Calculated properties

1. trigonal Y2NI2 (P-3m1, no. 164): r2SCAN+rVV10 magnetic moment 0.00 μB per atom
2. hexagonal BeRe3Mo3Si2 (P-62m, no. 189): DFT-r2SCAN magnetic moment 0.00 μB per atom
3. BeGeP2 (P-4m2): DFT-r2SCAN magnetic moment 0.00 μB per atom
4. monoclinic Pd2Gd4Rb2O9 (C2/m, no. 12): DFT-r2SCAN magnetic moment 0.00 μB per atom
5. monoclinic HfCu2Te3 (C2/m, no. 12): r2SCAN+rVV10 magnetic moment 0.00 μB per atom
6. cubic MoAg2KF6 (Fm-3m, no. 225): r2SCAN+U (remark: the magnetic order is undecided) magnetic moment 0.30 μB per atom
7. orthorhombic AgCu2Mg (Pmmn, no. 59): DFT-PBEsol magnetic moment 0.00 μB per atom
8. orthorhombic Mn3B4 (Immm, no. 71): DFT-PBE magnetic moment 0.30 μB per atom
9. orthorhombic SnMnN2 (Pna2_1, no. 33): r2SCAN+rVV10 magnetic moment 0.00 μB per atom
10. tetragonal TcInO4 (I4_1/a, no. 88): DFT-r2SCAN magnetic moment 0.00 μB per atom
11. orthorhombic ZnBaF4 (Cmc2_1, no. 36): PBE0 magnetic moment 0.00 μB per atom
12. rhombohedral Bi4OSe2 (R-3m, no. 166): r2SCAN+rVV10 magnetic moment 0.00 μB per atom
13. LiSnBr3 (R3c): DFT-PBEsol magnetic moment 0.00 μB per atom
14. VCuBe4 (P3m1): DFT (LDA) magnetic moment 0.00 μB per atom
15. trigonal La2CF (P-3m1, no. 164): DFT-PBEsol magnetic moment 0.00 μB per atom
16. cubic Na3P (Fm-3m, no. 225): LAK magnetic moment 0.00 μB per atom
17. monoclinic Ni2AgF6 (P2_1/c, no. 14): DFT-r2SCAN magnetic moment 0.00 μB per atom
18. orthorhombic CoFe3 (Pmma, no. 51): DFT-PBEsol magnetic moment 2.26 μB per atom [measured: Fe0.75Co0.25 (alloy, Im-3m): saturation moment per atom = 2.45 μB (magnetization)]
19. Ca2NF (R-3m): r2SCAN+rVV10 magnetic moment 0.00 μB per atom
20. tetragonal SnNi6Se2 (I-4m2, no. 119): r2SCAN+rVV10 (remark: the magnetic order is undecided) magnetic moment 0.04 μB per atom
21. LaNiPO (P4/nmm): DFT-r2SCAN magnetic moment 0.00 μB per atom
22. BaBi2F8 (I222): DFT-PBE magnetic moment 0.00 μB per atom
23. monoclinic TcSr2NaO6 (P2_1/c, no. 14): DFT-r2SCAN magnetic moment 0.00 μB per atom
24. cubic BiCs3Se3 (P2_13, no. 198): r2SCAN+rVV10 magnetic moment 0.00 μB per atom